First-principles data

r²SCAN predicts that the lanthanum iridium telluride La7Ir2Te2 [Imm2] has a convex hull distance ΔE_hull of 57 meV per atom, a cohesive energy (E_coh) of 5.21 eV per atom, a DOS at the Fermi level of 0.68 per eV per atom, a band-structure Sommerfeld coefficient γ_band of 17.5 mJ/(mol K²), a density ρ of 7.69 g/cm^3 and a formation energy E_f calculated with spin–orbit coupling (SOC) of -0.988 eV per atom. PBEsol+DMFT gives Cu3Co intermetallic [Pm-3m] a linear specific heat coefficient γ of 11.348 mJ/(mol K²). PBEsol gives Ca2AuAg intermetallic [P4/mmm] a wavenumber of the lowest-lying optical phonon at the Brillouin zone centre (negative if imaginary) of 31.71 1/cm, an average linear CTE at 300 K of 21.61 ×10⁻⁶ K⁻¹, an average Grüneisen parameter at 300 K of 1.847, an isobaric heat capacity at 300 K of 102.32 J/(mol K) and a S at 298.15 K of 184.12 J/(mol K). r²SCAN gives YPS4 [I41/acd] an entropy of lattice vibrations at 50 K of 15.6 J/(mol K), an entropy of lattice vibrations at 100 K of 52.2 J/(mol K), an entropy of lattice vibrations at 200 K of 116.4 J/(mol K), an entropy of lattice vibrations at 298 K of 164.4 J/(mol K), an entropy of lattice vibrations at 600 K of 260.4 J/(mol K) and an entropy of lattice vibrations at 1000 K of 334.8 J/(mol K). r²SCAN predicts that amorphous Ti69Al25B6 (remark: a learned potential made the glass; some cells are partly ordered) has a DOS at the Fermi level of 0.93 per eV per atom and a bare linear-in-T coefficient of the electronic specific heat of 2.6 ×10⁻⁴ k_B/K per atom. r²SCAN predicts that LaNi2Sn intermetallic [Pnma] has a convex hull distance ΔE_hull of 37 meV per atom, a cohesive energy (E_coh) of 4.60 eV per atom, a DOS at the Fermi level of 0.38 per eV per atom, a band-structure Sommerfeld coefficient γ_band of 3.60 mJ/(mol K²), a density ρ of 7.93 g/cm^3 and a formation energy E_f calculated with spin–orbit coupling (SOC) of -0.472 eV per atom. r²SCAN gives c-trihafnium tetranitride (Hf3N4) a 300 K volume of 10.91 A^3/atom, a density at 300 K of 12.86 g/cm^3, a static bulk modulus B_0 of 217 GPa, a modulus of hydrostatic compression at a temperature of 0 K of 206 GPa, a modulus of hydrostatic compression at a temperature of 300 K of 196 GPa and a heat capacity at constant pressure (T = 300 K) of 135.1 J/(mol K). Measurements on it find a volume of 10.75 Å³/atom (diffraction), a density of 13.06 g/cm³ (cubic (c-Hf3N4)) and a bulk modulus of 227 GPa (powder, compression measurements). PBEsol+DMFT predicts that ScTiInAl intermetallic [I4/mmm] (at the lattice parameters of ZrScInAl) has a linear specific heat coefficient γ of 29.616 mJ/(mol K²).